{"compound": "tetragonal Zr4Ru5Ga", "space_group": "P4/mmm", "method": "r2SCAN meta-GGA", "E above hull [meV atom⁻¹]": 22, "energy of cohesion [eV atom⁻¹]": 6.38, "total density of states (TDOS) at EF [per eV per atom]": 0.25, "γ_bare [mJ/(mol K²)]": 5.8, "ρ_calc [g/cc]": 9.41}
{"compound": "orthorhombic Na2SiO3 (disodium metasilicate)", "space_group": "Cmc2_1", "method": "r2SCAN meta-GGA", "constant-volume heat capacity at 50 K [J/(mol K)]": 13.8, "constant-volume heat capacity at 100 K [J/(mol K)]": 46.8, "constant-volume heat capacity at 200 K [J/(mol K)]": 87.6, "constant-volume heat capacity at 298 K [J/(mol K)]": 108.6, "constant-volume heat capacity at 600 K [J/(mol K)]": 134.4, "constant-volume heat capacity at 1000 K [J/(mol K)]": 143.4, "observed": "heat capacity 111.8 J/(mol K) (298 K)"}
{"compound": "monoclinic LiCaAlN2", "space_group": "P2_1/c", "method": "r2SCAN meta-GGA", "vibrational entropy S_vib at T = 50 K [J/(mol K)]": 1.5, "vibrational entropy S_vib at T = 100 K [J/(mol K)]": 10.5, "vibrational entropy S_vib at T = 200 K [J/(mol K)]": 40.5, "vibrational entropy S_vib at T = 298 K [J/(mol K)]": 71.0, "vibrational entropy S_vib at T = 600 K [J/(mol K)]": 143.0, "vibrational entropy S_vib at T = 1000 K [J/(mol K)]": 203.0}
{"compound": "rhombohedral Ca2NiGe", "space_group": "R3m", "method": "r2SCAN+rVV10", "E above hull [meV atom⁻¹]": 92, "energy of cohesion [eV atom⁻¹]": 3.81, "total density of states (TDOS) at EF [per eV per atom]": 0.61, "γ_bare [mJ/(mol K²)]": 5.76, "ρ_calc [g/cc]": 3.27}
{"compound": "lonsdaleite (C)", "space_group": "P63/mmc", "method": "DFT (PBEsol)", "isotropically averaged linear thermal expansion coefficient (TEC) at room temperature [10⁻⁶/K]": 1.033, "mean Gruneisen parameter ⟨γ⟩ (300 K)": 0.753, "isobaric heat capacity at room temperature [J/(mol K)]": 6.319, "entropy at 298.15 K [J/(mol K)]": 2.433, "observed": "C (Fd-3m): linear thermal expansion coefficient 1 10⁻⁶/K (293 K, selected literature value); C (diamond, Fd-3m): Grüneisen parameter 1.1 (derived from expansion, compressibility and heat capacity); C (graphite, P63/mmc): standard entropy 5.7 J/(mol K) (298.15 K, evaluated table of thermochemical data); C (phase not stated): heat capacity 8.53 J/(mol K)"}
{"compound": "GaAl4P5", "space_group": "I-4m2", "method": "DFT (PBEsol)", "softest optical mode frequency at q = 0 (negative if unstable) [cm-1]": 85.46, "average electronic part of the relative permittivity": 8.771, "isotropically averaged linear thermal expansion coefficient (TEC) at room temperature [10⁻⁶/K]": 2.688, "mean Gruneisen parameter ⟨γ⟩ (300 K)": 0.410, "isobaric heat capacity at room temperature [J/(mol K)]": 208.9, "entropy at 298.15 K [J/(mol K)]": 230.1}
{"compound": "tetragonal TiPd6Al", "space_group": "P4/mmm", "method": "r2SCAN meta-GGA", "E above hull [meV atom⁻¹]": 0.0, "energy of cohesion [eV atom⁻¹]": 4.77, "total density of states (TDOS) at EF [per eV per atom]": 0.40, "γ_bare [mJ/(mol K²)]": 7.60, "ρ_calc [g/cc]": 10.12}
{"compound": "orthorhombic MgPd2As", "space_group": "Pnma", "method": "r2SCAN meta-GGA", "E above hull [meV atom⁻¹]": 15, "energy of cohesion [eV atom⁻¹]": 3.77, "total density of states (TDOS) at EF [per eV per atom]": 0.27, "γ_bare [mJ/(mol K²)]": 2.52, "ρ_calc [g/cc]": 7.78}
{"compound": "Pt5Ni", "system": "slab model of the (010) surface, about 12 Å thick, with Pd for the outermost Pt", "method": "PBEsol+DMFT", "electronic heat capacity coefficient [mJ/(mol K²)]": 31.860}
{"compound": "VGe2", "space_group": "P6222", "method": "r2SCAN meta-GGA", "Cp(300 K) [J/(mol K)]": 71.7, "specific heat c at room temperature [J/(g K)]": 0.366, "electronic part of the specific heat [J/(mol K)]": 1.2}
{"compound": "tetragonal SrRhSn", "space_group": "P4/nmm", "system": "+1% uniaxial strain along [110]", "method": "PBEsol+DMFT", "electronic heat capacity coefficient [mJ/(mol K²)]": 7.797}
{"compound": "tetragonal Ba4Ca5", "space_group": "I4/mmm", "method": "r2SCAN meta-GGA", "E above hull [meV atom⁻¹]": 36, "energy of cohesion [eV atom⁻¹]": 2.03, "total density of states (TDOS) at EF [per eV per atom]": 0.90, "γ_bare [mJ/(mol K²)]": 19.08, "ρ_calc [g/cc]": 2.57}
{"compound": "Ti3AlC2", "space_group": "P63/mmc", "method": "PBEsol+DMFT", "electronic heat capacity coefficient [mJ/(mol K²)]": 4.620, "observed": "Sommerfeld coefficient 4.5 mJ/(mol K²) (MAX phase, low-temperature heat capacity)"}
{"compound": "Au5Sn2Sb2", "space_group": "C2/m", "method": "r2SCAN+rVV10", "E above hull [meV atom⁻¹]": 116, "energy of cohesion [eV atom⁻¹]": 3.47, "total density of states (TDOS) at EF [per eV per atom]": 0.35, "γ_bare [mJ/(mol K²)]": 7.56, "ρ_calc [g/cc]": 11.47, "E_form (SOC) [eV atom⁻¹]": 0.038}
{"compound": "cubic V6PdPt", "space_group": "Pm-3", "method": "r2SCAN meta-GGA", "E above hull [meV atom⁻¹]": 27, "energy of cohesion [eV atom⁻¹]": 5.05, "total density of states (TDOS) at EF [per eV per atom]": 0.98, "γ_bare [mJ/(mol K²)]": 18.40, "ρ_calc [g/cc]": 9.14, "E_form (SOC) [eV atom⁻¹]": -0.331}
{"compound": "Y8PtTe4Se3", "space_group": "R-3m", "method": "r2SCAN+rVV10", "E above hull [meV atom⁻¹]": 18, "energy of cohesion [eV atom⁻¹]": 5.43, "total density of states (TDOS) at EF [per eV per atom]": 0.37, "γ_bare [mJ/(mol K²)]": 14.1, "ρ_calc [g/cc]": 6.42, "E_form (SOC) [eV atom⁻¹]": -1.746}
{"compound": "CsCl-type RhBe", "method": "r2SCAN meta-GGA", "E above hull [meV atom⁻¹]": 0.0, "energy of cohesion [eV atom⁻¹]": 5.25, "total density of states (TDOS) at EF [per eV per atom]": 0.62, "γ_bare [mJ/(mol K²)]": 2.90, "ρ_calc [g/cc]": 8.80, "observed": "density 9.036 g/cm³ (X-ray density)"}
{"compound": "(110)-oriented tetragonal Hf2MnIn surface", "space_group": "P4/mmm", "system": "4.4 Å film", "method": "PBEsol+DMFT", "electronic heat capacity coefficient [mJ/(mol K²)]": 11.972}
{"compound": "BaSr7Cu3Co5O24", "space_group": "Cm", "method": "r2SCAN+U", "E above hull [meV atom⁻¹]": 108, "total density of states (TDOS) at EF [per eV per atom]": 0.46, "γ_bare [mJ/(mol K²)]": 43.2, "ρ_calc [g/cc]": 5.88}
{"compound": "rhombohedral Hf3NbAl8", "space_group": "R3m", "method": "r2SCAN meta-GGA", "E above hull [meV atom⁻¹]": 32, "energy of cohesion [eV atom⁻¹]": 4.99, "total density of states (TDOS) at EF [per eV per atom]": 0.43, "γ_bare [mJ/(mol K²)]": 12.2, "ρ_calc [g/cc]": 6.97, "E_form (SOC) [eV atom⁻¹]": -0.469}
{"compound": "MnPdCu4", "space_group": "C2/m", "method": "r2SCAN meta-GGA", "E above hull [meV atom⁻¹]": 77, "energy of cohesion [eV atom⁻¹]": 3.92, "total density of states (TDOS) at EF [per eV per atom]": 0.32, "γ_bare [mJ/(mol K²)]": 4.56, "ρ_calc [g/cc]": 9.10}
{"compound": "anatase titanium(IV) oxide (TiO2)", "space_group": "I4_1/amd", "method": "PET-OMAD-S (machine-learned potential)", "entropy at 298.15 K [J/(mol K)]": 52.53, "observed": "standard entropy 49.92 J/(mol K) (anatase, 298 K)"}
{"compound": "orthorhombic CaFeOSe", "space_group": "Cmc2_1", "method": "r2SCAN meta-GGA", "vibrational entropy S_vib at T = 50 K [J/(mol K)]": 11.2, "vibrational entropy S_vib at T = 100 K [J/(mol K)]": 37.6, "vibrational entropy S_vib at T = 200 K [J/(mol K)]": 83.2, "vibrational entropy S_vib at T = 298 K [J/(mol K)]": 116.8, "vibrational entropy S_vib at T = 600 K [J/(mol K)]": 181.6, "vibrational entropy S_vib at T = 1000 K [J/(mol K)]": 231.6}
{"compound": "rhombohedral PaTaMn2H6", "space_group": "R-3m", "method": "r2SCAN meta-GGA", "E above hull [meV atom⁻¹]": 18, "energy of cohesion [eV atom⁻¹]": 3.71, "total density of states (TDOS) at EF [per eV per atom]": 0.05, "γ_bare [mJ/(mol K²)]": 1.3, "ρ_calc [g/cc]": 10.43, "E_form (SOC) [eV atom⁻¹]": -0.234}